compound & space group & system & method & volume per atom [Å³/atom] & experimental value \\
\hline
Fe8 Ga4 Sc1 & I4/mmm, No. 139 & - & DFT-r2SCAN & 13.7 & - \\
H1 Li1 S1 & Ama2, No. 40 & - & DFT-PBEsol & 15.2 & volume 15.90 Å³/atom (diffraction) \\
La4Ni3PtO10 & P-1 & - & SevenNet-l3i5 (machine-learned potential) & 13.5 & - \\
Ga1 Sn5 & Cmmm, No. 65 & - & DFT-r2SCAN & 25.8 & - \\
Pt2 Si1 & Immm, No. 71 & - & DFT-PBEsol & 14.2 & Pt2 Si1 (I4/mmm): volume 15.49 Å³/atom (diffraction) \\
C3HClTe3 & P2_1/c, No. 14 & pressurized to 4 GPa & r2SCAN+D3(BJ) & 19.3 & - \\
Nb8 Si1 & C2/m, No. 12 & - & DFT-r2SCAN & 17.6 & - \\
Na8 S31 Ti8 & P1, No. 1 & - & r2SCAN+rVV10 & 21.0 & - \\
shcherbinaite (V2O5) & - & (001)-plane biaxial strain: -1% & DFT-PBEsol & 12.8 & unstrained V2O5 (Pmmn): volume 12.80 Å³/atom (292 K, diffraction) \\
Au1 Nb4 Ta3 & Pmmm, No. 47 & - & DFT-r2SCAN & 17.9 & - \\
Al1 Bi1 Cu2 Se4 & I-42m, No. 121 & - & DFT-HSE06 & 24.9 & - \\
Fe1 Ru3 & P-6m2, No. 187 & - & DFT-r2SCAN & 13.2 & - \\
CuAlGeS4 & I-4 & - & DFT-r2SCAN & 20.4 & - \\
Cu1 Ni8 Pt1 Sn2 & P3m1, No. 156 & - & r2SCAN+rVV10 & 12.3 & - \\
Co1 Fe2 Ni1 Pt2 & P4mm, No. 99 & - & EAM (force field) & 12.2 & - \\
Cu1 Ni2 Sc3 & P4/mmm, No. 123 & - & DFT-r2SCAN & 16.0 & - \\